Calculated properties

compound, symmetry, system, observed, theory, remark, calculated energy band gap [eV]
TiVRu2, Fm-3m, -, -, r2SCAN, -, 0.00
Cs5At4Cl, P4/mmm, -, -, r2SCAN+rVV10, -, 3.62
K8Se3S, Pm-3m, -, -, HSEsol, -, 3.08
GdBiSe3, R3m, -, -, r2SCAN+rVV10, -, 1.36
Ca2TiSnO6, P4/mmm, at the lattice parameters of Pb2TiSnO6, -, PBE, -, 1.68
SiAsCl2, C2/m, -, -, HSE06, -, 2.94
Pd2SeSCl2, Cm, -, -, HSE06, -, 1.57
La2MgO4, I4/mmm, -, -, GW (G₀W₀@r2SCAN), -, 4.36
CaAlSiH, P3m1, -3% biaxial (0001) strain at constant perpendicular cell length, -, GLLB-SC, -, 1.10
ZnHgSSe, R3m, "(11-20) facet, 4.1 Å thin film", -, PBE0@PBE, -, 3.39
CoSn2, I4/mcm, -, -, revPBE, -, 0.00
Hf2ZrTiSi4, Pm, (010) in-plane biaxial strain of +0.8%, -, r2SCAN, -, 0.00
Sm3FeO6, Cmc21, -, -, r2SCAN+U, 4f levels left out, 3.20
Rb2PdS3, C2/c, start: HSE06, -, GW (G₀W₀@HSE06), -, 2.78
Si4Ge3C, P-43m, -, -, PBEsol, -, 0.00
Cs2AlF5, P4/mmm, -, -, DD-r2SCANH with spin-orbit coupling, -, 11.38
GaAl2P3, I-4m2, -, -, r2SCAN+D3(BJ), -, 1.92
Zr6CoIn2, P-62m, -, -, r2SCAN, -, 0.00
Mo2SiO4, Fddd, -, -, r2SCAN+U, -, 2.97
Mg8SnSi3, Pm-3m, -, -, PBE, -, 0.00
cubic ZnS, -, -, "band gap 3.8 eV (zincblende, direct)", HSE06, -, 3.49
K4AgSnBi2, Pma2, -, -, r2SCAN+rVV10, -, 0.00
cubic Mg2Ge, -, -, "band gap 0.57 eV (0 K, indirect)", HSE06, -, 0.52
Ra2BeF6, Fm-3m, -, -, HSE06, -, 9.22
KNa2BiF6, Pmn21, -, -, an optimally tuned hybrid with spin-orbit coupling, -, 7.32
alpha-Se2Br2, -, -, -, HSE06, -, 2.32
BeSnF4, Pbcn, -, -, HSE06, -, 4.91
La2MgH2, I4/mmm, -, -, r2SCAN+D3, -, 0.00
TbCo2P2, I4/mmm, -, -, r2SCAN, 4f levels left out, 0.00
Sr3BiO3I3, R-3, -, -, HSE06, -, 5.13
zinc blende MgTe, -, -, band gap 3.5 eV (quoted in the Experimental column of Table 1), GW (G₀W₀@PBEsol), -, 3.66
Cs2TeF6, P-3m1, -, -, PBE, -, 3.96